Calculated properties

orthorhombic sodium monouranate (Cmmm); r²SCAN+rVV10; atomic volume 15.8 A^3/atom; vs experiment: Na2UO4 (Pccn): volume 14.49 Å³/atom (diffraction)
tetragonal sodium beryllate (I4/mmm); DFT-PBEsol (remark: doubtful); directional harmonic mean hole mass ⟨1/mh*⟩⁻¹ 2.133 m_0
trigonal LiCd₂Br₂Cl₃ (P3m1); r²SCAN+D4; net magnetization 0.00 μB per atom
Ba4Bi2O (I4/mmm); r²SCAN+rVV10; E_f -1.73 eV/atom
Ca2Cu (Pnma); r²SCAN+rVV10; solar absorptance αs (flat surface) 26 %; −ε1/ε2 at 300 nm 0.39; principal plasma energy ratio ħω_p,mid/ħω_p,max 0.98
monoclinic RbKWO₄ (C2/m); DFT-PBEsol; net magnetization 0.00 μB per atom
orthorhombic Be₄GaSbTe₄ (Imm2); r²SCAN+rVV10; density ρ 5.19 g cm⁻³; formation energy with respect to competing phases 44 meV/atom; energy of cohesion 3.50 eV/atom
monoclinic NaAlCrF₆ (Pc); PBE+U; calculated band gap 2.40 eV